Computed values

AM05 predicts that MnPt2Sn (Fm-3m) has a total magnetic moment per atom of 1.0 μB per atom.
r²SCAN+U+rVV10 predicts that Fe2Tl2Br7 (Cm, #8) has a NV (300 K) of 2.5e+20 cm⁻³, a splitting between the top valence band and the next same-spin band of 0.03 eV and a splitting between the highest spin-up and highest spin-down valence states of 0.03 eV.
LDA gives CsZn4BiAs2 (P4/mmm) a min. optical phonon freq. at Γ (imag. as negative) of -51.12 1/cm.
r2SCAN predicts that Ta3AlO6 (P6322, #182) has a shear modulus of elasticity of 141 GPa and a Young's modulus of 341 GPa.
r2SCAN gives Sr4F9 (I4/mmm, #139) a volume per atom of 15 Å3/atom.
r2SCAN predicts that neodymium disulfide (P21/c, #14) (remark: 4f levels left out) has a calculated VBM–CBM gap of 0.6 eV.
r²SCAN+rVV10 with HSE06 band edges gives NaBr (100) (Fm-3m)/Rb2HgO2 (001) (I4/mmm), lattice match 2 a VBO (film − the substrate) of -2.02 eV and a CBO (film − the substrate) of -0.0727 eV.
r²SCAN+rVV10 predicts that CuLa2NaS4 (Cmcm, #63) has a mh* along a of 0.58 mₑ and a mh* (∥ c) of 2.8 mₑ.
HSE06 gives Zn4BeS3Se2 (R3m, #160) an electron effective mass m* of 0.19 mₑ.
LDA gives C16H30Si2 (P-1) (at 0.5 GPa) (remark: doubtful) an electron effective mass m* of 6.18 mₑ.
r2SCAN gives AlMnHo (Imma, #74) a shear modulus of elasticity of 53 GPa and a Young's modulus of 128 GPa.
r2SCAN predicts that Al5CrHf (P4/mmm, #123) has a ρλ figure of merit along the worst transport axis of 14.3 ×10⁻¹⁶ Ω m² and a transport spin polarization of -14 %.
r²SCAN+U gives SrFe2O4 (P21/m) (at 600 K) a cubic anharmonicity of the forces at classical thermal amplitudes as a percentage of the harmonic term of 21, a % of heat-carrying phonon scattering from 4ph processes of 9 and a wave-like tunneling share of κL in percent of 16.
r2SCAN predicts that CaP3 (P-1) has a ⟨V_Bader⟩(Ca) of 13.9 Å³ and a ⟨V_Bader⟩(P) of 22.4 Å³.
r2SCAN predicts that PtIrRhCo (P4mm, #99) has a bulk modulus of 270 GPa.
HSE06 + SOC gives Bi4As2S3 (P-3m1, #164) a relaxation-time-normalized electrical conductivity of the undoped crystal at room temperature of 0.42 ×10¹⁸ per Ω m s, a relaxation-time-normalized electrical conductivity of the undoped crystal at 600 K of 2.2 ×10¹⁸ per Ω m s and a relaxation-time-normalized electrical conductivity of the undoped crystal at 900 K of 4.7 ×10¹⁸ per Ω m s.
DD-RSH-CAM gives InB3N4 (Amm2, #38) a calculated lowest direct band-gap energy E_dir of 2.094 eV.
HSE06 gives Sc2Sr3O6 (I4/mmm, #139) (strained +4.5% in shear between [100] and [001]) a calculated lowest direct band-gap energy E_dir of 4.048 eV.
PBEsol gives the (010) surface of BaSrCrO4 (P21/m) (11.5 Å film) a max. atomic spin moment ms of 1.480 μ_B.
r2SCAN predicts that Bi6MgO16S2 (C2, #5) has a shear modulus of elasticity of 27.7 GPa, a Young's modulus of 69.9 GPa, a Poisson ratio of 0.26, a ρ_calc of 7.28 g/cm3, a bulk modulus under hydrostatic loading of 48.0 GPa and an A^U of 0.46.
r2SCAN predicts that Si(Al)–Mg(Al) in alpha-aluminum oxide (R-3c, #167) has a trap level Et − Ev (+1/0) of -0.15 eV and a trap level Et − Ev (0/-2) of 6.59 eV.
r2SCAN predicts that Ni2Ge (Pnma) has a total magnetic moment per atom of 0.0 μB per atom.
HSE06 predicts that Cs2SrMnI6 (Fm-3m) has a max. Γ phonon freq. (computed cell) of 133.8 1/cm and a max. atomic spin moment ms of 4.710 μ_B.
SevenNet-l3i5 (machine-learned potential) gives AuNa2KS2 (Pnnm, #58) (remark: doubtful: it relaxed to a cell whose proportions differ from the given one's by over 8%) a ΔEf of -0.9 eV per atom.
r2SCAN predicts that In4AuY5 (P4/mmm, #123) (remark: metallic, and in good metals electrons carry most of the heat) has a bulk-to-shear modulus ratio of 2.37, a longitudinal speed of sound of 3.83 km s⁻¹, a transverse sound velocity of 1.99 km s⁻¹, a Debye velocity of 2.22 km s⁻¹, a TD of 224 K and a minimum lattice contribution to the thermal conductivity of 0.50 W m-1 K-1.
r2SCAN gives Pd3MgBa2As4 (P-4m2, #115) an average QTAIM charge of Ba of 1.29 e, an average QTAIM charge of Mg of 1.59 e, an average QTAIM charge of Pd of -0.41 e and an average QTAIM charge of As of -0.74 e.
HSE06 + SOC gives the junction between CdS and Zn0.5625Mg0.4375Se on a (001) InP substrate a CBO (second layer − the first layer) of 0.840 eV, a VBO (first layer − the second layer) of -0.287 eV, a calculated Eg(first layer) of 2.092 eV and a calculated Eg(second layer) of 2.645 eV.
r2SCAN gives Ru4YP2 (P42/mnm, #136) a mean interband ε″ (800–2500 nm) of 40.
PBEsol+D3 predicts that Ga7P4Sb3 (R3m, #160) has a calculated VBM–CBM gap of 0.0 eV.
r2SCAN gives Ta2LiH6 (C2/m, #12) a lithium electric field gradient (Vzz) of -0.05 ×10²¹ V/m², a η of the EFG at Li of 0.04, a magnitude of e²qQ/h at the Li site of 0.044 MHz, a position of the highest-frequency peak in the lithium NQR spectrum of 0.022 MHz, a tantalum electric field gradient (Vzz) of 2.73 ×10²¹ V/m² and a η of the EFG at Ta of 0.39.
HSE06 gives Cu2SiS3 (Cmc21, #36) a calculated VBM–CBM gap of 2.4 eV. Experiment gives Cu2SiS3 (Cc) a band gap of 2.56 eV (powder).
HSE06 predicts that MoFr2OF5 (I4mm, #107) has a max. abs. magnetic moment per Mo atom (within atomic spheres) of 0.45 μ_B.